Simulation summary

compound, symmetry, system, functional, result, experiment
triclinic PbCdP2Se6, P-1, -, r2SCAN meta-GGA, magnetization M 0.00 μB per atom, -
V3B2, P4/mbm, -, DFT (PBE), formation energy from the elements -0.73 eV atom⁻¹, formation enthalpy = -72.6 kcal/mol (298 K)
cubic Bi2Si3O6(BO3)2, I213, -, r2SCAN meta-GGA, formation energy from the elements -2.41 eV atom⁻¹, -
LaCd2SbO6, R-3, -, r2SCAN meta-GGA, "electron effective mass in the lightest direction 0.36 mₑ; heaviest principal electron mass 0.44 mₑ; m*_DOS,e 0.38 mₑ; CB to CB+1 separation ΔE at the CBM k-point 2.48 eV; minimum energy separation to the next conduction band for states near the CBM 2.40 eV; energy of the lowest opposite-spin conduction state above the conduction band minimum 0.00 eV", -
tetragonal Mn2VF6, P42/mnm, -, r2SCAN meta-GGA, largest atom-resolved magnetic moment 4.23 μ_B; magnetization 0.00 T; energetic preference for ferromagnetism over the lowest-lying alternative ordering -21.3 meV per magnetic atom, -
orthorhombic AgIn3Se5, C222, -, r2SCAN+rVV10, density 5.56 g/cm³; energy relative to competing phases 9 meV per atom; atomization energy per atom 3.33 eV atom⁻¹, -
trigonal KAg3S2, P-3m1, -, HSE06 hybrid DFT, magnetization M 0.00 μB per atom, -
cesium silver indium chloride double perovskite, Fm-3m, under 1 GPa, PET-OMat-S+D3(BJ) (machine-learned potential), V/N 28.1 Å^3/atom, "Cs2AgInCl6 (Fm-3m) at ambient pressure: volume = 28.68 Å³/atom (213 K, diffraction)"
tetragonal CsBe4SbAs2, P4/mmm, -, r2SCAN+rVV10, magnetization M 0.00 μB per atom, -
trigonal NaRh2AgBi2, P-3m1, -, DFT (PBEsol), "square-wire resistivity ρ (w = 8 nm, T = 300 K) 27.3 μΩ-cm", -
γ-yttrium disilicate, -, -, DFT (PBEsol), shortest interatomic distance 1.641 Å, -
MgPd2Tl, Fm-3m, -, r2SCAN meta-GGA, formation energy from the elements -0.45 eV atom⁻¹, -
orthorhombic FeMoO(PO4), Pnma, -, r2SCAN+U, density 4.54 g/cm³; energy relative to competing phases 11 meV per atom, -
2H-silver, -, initial structure: hcp, PET-OMAD-S (machine-learned potential), Debye temperature derived from elastic moduli 255.2 K, Ag (Fm-3m): Debye temperature = 225 K (bulk)
tetragonal BaOsN, P4/mmm, -, r2SCAN+D3, V/N 21.5 Å^3/atom, -
(001) pyrite-type nickel disulfide surface, -, 5.5 Å thick, r2SCAN meta-GGA, electronic density of states near the Fermi level (within about 0.2 eV) 0.425 states/eV per atom, -
cubic SrTl3, Pm-3m, -, r2SCAN meta-GGA, V/N 30.3 Å^3/atom, -
triclinic AgMnF6, P-1, -, r2SCAN+U, density 4.53 g/cm³; energy relative to competing phases -54 meV per atom, -
CuAu-ordered Ga2AsP, P-4m2, -, DFT (PBEsol), Debye temperature derived from elastic moduli 377.5 K, -
cubic SrCu3O4, Pm-3n, -, r2SCAN meta-GGA, V/N 11.4 Å^3/atom, -
rhombohedral MoTaC2, R3m, -, DFT (PBEsol), lowest ω_opt(Γ) (< 0 if imaginary) 94.57 cm⁻¹, -
Sr2NbO4, P4/mmm, "wavelength: 633, thickness: 10", r2SCAN+rVV10, "minimum principal-axis plasma energy ħω_p,min 0.30 eV; ω_p,mid/ω_p,max (principal values) 1; photon-energy span of the optically clear window above the lowest-lying plasmon mode 2.42 eV; reflectance at 633 nm 34 %; plasmonic figure of merit −ε′/ε″ at 633 nm 0.00; color coordinate L* 25", -
orthorhombic CsPbBr3, Pnma, "+2.4% biaxial strain in the (001) plane, other dimensions held", DFT (PBEsol), theoretical direct band gap 2.853 eV, -
4H-barium germanate, P63/mmc, -, r2SCAN meta-GGA, density 6.70 g/cm³; energy relative to competing phases 109 meV per atom; atomization energy per atom 5.28 eV atom⁻¹, BaGeO3 (hexagonal): density = 4.73 g/cm³